## Pt2GaSi2 (P63/mmc)
DFT (r2SCAN) results
elastic stiffness C11: 216 GPa
elastic stiffness C12: 166 GPa
elastic stiffness C13: 99.3 GPa
elastic stiffness C33: 328 GPa
elastic stiffness C44: 74.0 GPa

## BaIn₂F₈ (C2/m), conduction electrons
HSE06 with spin–orbit coupling results
Seebeck coefficient S at T = 900 K and doping concentration 1e+18 cm⁻³: -543 μV/K
Seebeck coefficient S at T = 900 K and doping concentration 1e+19 cm⁻³: -346 μV/K
Seebeck coefficient S at T = 900 K and doping concentration 1e+20 cm⁻³: -163 μV/K

## pyrolusite (MnO₂), double counting: following, bands: pbesol, kelvin: 600, wavelength: 633
PBEsol+DMFT at 600 K with no U on the anions results
paramagnetic band gap in the DMFT optical calculation: 0.9 eV
R(633 nm) from DMFT: 33 %
DMFT-calculated linear absorption coefficient for 633 nm light: 16.8 per μm
optical absorption edge of the insulator at α = 5 μm⁻¹ from dynamical mean-field theory: 1.4 eV
solar-weighted absorptance of the 200-nm-thick insulator film from dynamical mean-field theory: 70 %
expt.: MnO2 (β, P42/mnm): band gap = 0.26 eV

## PbSnO₃ (R-3), at a pressure of 9 GPa
DFT-PBEsol results
V/N: 14.3 Å^3/atom
expt.: PbSnO3 (Fd-3m) at ambient pressure: volume = 15.39 Å³/atom (diffraction)

## RbCdCl₃ (Pnma), cadmium antisite on the rubidium site
r²SCAN+rVV10 with HSE06 band edges results
zero-phonon line for hole capture in charge state 0: 3.66 eV
relaxation energy for hole capture in charge state 0: 1.24 eV
average phonon energy ⟨ħω⟩ for hole trapping at a defect of charge 0: 18 meV
lower bound to the Huang-Rhys S factor for hole capture at a centre in charge state 0: 69.7
classical hole capture barrier from the configuration coordinate diagram (initial charge 0): 1.17 eV
PL band maximum ħω_max for radiative capture of a VBM hole in charge state 0: 2.42 eV

## Ni₂CoAl (I4/mmm)
DFT (r2SCAN) results
imaginary part of the interband dielectric function at 3 eV: 10
imaginary part of the interband dielectric function at 5 eV: 7.2

## Fm-3m Au(110) on Pnma SrV2O6(001)
r²SCAN+rVV10 results
remark: this method failed a lab check: work of separation
work of separation per unit area: 0.667 J m-2

## Y₃Sc₂AlN₆ (P3m1)
DFT (r2SCAN) results
V/N: 12.5 Å^3/atom

## Pm-3m ScAl3(110) on F-43m LiAlGe(110)
r²SCAN+rVV10 results
remark: this method failed a lab check: work of separation
work of separation per unit area: 1.88 J m-2

## CaPd₇Te₂ (I4/mmm)
DFT (r2SCAN) results
ρλ figure of merit along the worst transport axis: 18.6 ×10⁻¹⁶ Ω m²

## Y₂RuO₆ (P2₁/c)
DFT (r2SCAN) results
r.m.s. amplitude of vibration of yttrium parallel to the a axis at 298 K: 0.083 Å
rms displacement u_rms of Y along [010] at T = 298 K: 0.072 Å
298 K rms displacement ⟨u_c²⟩^(1/2) of yttrium atoms: 0.085 Å
r.m.s. amplitude of vibration of ruthenium parallel to the a axis at 298 K: 0.069 Å
rms displacement u_rms of Ru along [010] at T = 298 K: 0.072 Å
298 K rms displacement ⟨u_c²⟩^(1/2) of ruthenium atoms: 0.072 Å

## MgGa₂Te₄ (I-4), conduction electrons
HSE06 with spin–orbit coupling results
largest ratio of power factor to scattering time at 300 K with a thermopower of at least 100 μV/K in magnitude: 7.5 ×10¹⁰ W/(m K² s)
largest ratio of power factor to scattering time at 600 K with a thermopower of at least 100 μV/K in magnitude: 36 ×10¹⁰ W/(m K² s)